DFT results

β-PbO [Pbcm] / r2SCAN+rVV10 / formation energy -1.3 eV per atom; vs experiment: formation enthalpy -217.3 kJ/mol (massicot (yellow), 298.15 K)
NdAlH6 [R-3m] / DFT (r2SCAN) / formation energy -0.4 eV per atom
FrLaO₂ [Pna2₁] / hybrid DFT (HSE06) / formation energy -2.5 eV per atom
Li₃AlMo₂O₆ [P1] / r2SCAN+U / formation energy -2.3 eV per atom
NaNCO [R3m] / MS2 (remark: doubtful: it includes the strain energy of another functional's geometry) / formation energy -0.9 eV per atom; vs experiment: formation enthalpy -405 kJ/mol (298.15 K, critically evaluated thermochemical data)
UNiSb2 [P4/nmm] / r2SCAN+rVV10 / formation energy -0.5 eV per atom
WNBr₃ [P4̄2₁m] / r2SCAN+rVV10 / formation energy -0.5 eV per atom
YSc₂Se₃I₃ [Pmmn] / r2SCAN+rVV10 / formation energy -1.8 eV per atom
scandium oxyfluoride [R3̄m] / DFT (r2SCAN) / formation energy -4.0 eV per atom
Ni3PtAl4 [Im-3m] / DFT (LDA) / formation energy -0.7 eV per atom
AgMgVO₄ [Cmcm] / r2SCAN+rVV10 / formation energy -2.2 eV per atom
Pb₆Sb₆S₁₇ [P2₁2₁2] / DFT (r2SCAN) / formation energy -0.4 eV per atom
CsPbAs [C2/m] / r2SCAN+rVV10 / formation energy -0.5 eV per atom
Sr₂Y₅As₄ [P3̄m1] / DFT (r2SCAN) / formation energy -1.3 eV per atom
Ni₆Fe₃Si₃O₁₆ [Pmm2] / DFT (r2SCAN) / formation energy -1.9 eV per atom
CaZn₅ [P6/mmm] / DFT (PBEsol) / formation energy -0.2 eV per atom; vs experiment: formation enthalpy -33 kcal/mol (hexagonal, 298 K)
ordered Al₀.₅Ga₀.₅P [P4̄m2] / DFT (PBEsol) / formation energy -0.5 eV per atom
thallium antimony sulfide [R3̄m] / r2SCAN+rVV10 / formation energy -0.4 eV per atom
orthorhombic BaCu₂Se₂ / hybrid DFT (HSE06) / formation energy -1.1 eV per atom
half-Heusler TiIrSb / DFT (PBEsol) / formation energy -0.8 eV per atom
Ti9N [C2/m] / DFT (PBE) / formation energy -0.4 eV per atom
Cs2In3 [I4/mmm] / r2SCAN+rVV10 / formation energy -0.3 eV per atom
GaAl₂N₂As [I4̄m2] / DFT (PBEsol) / formation energy -0.6 eV per atom
RbAsSe2 [P-1] / r2SCAN+rVV10 / formation energy -0.7 eV per atom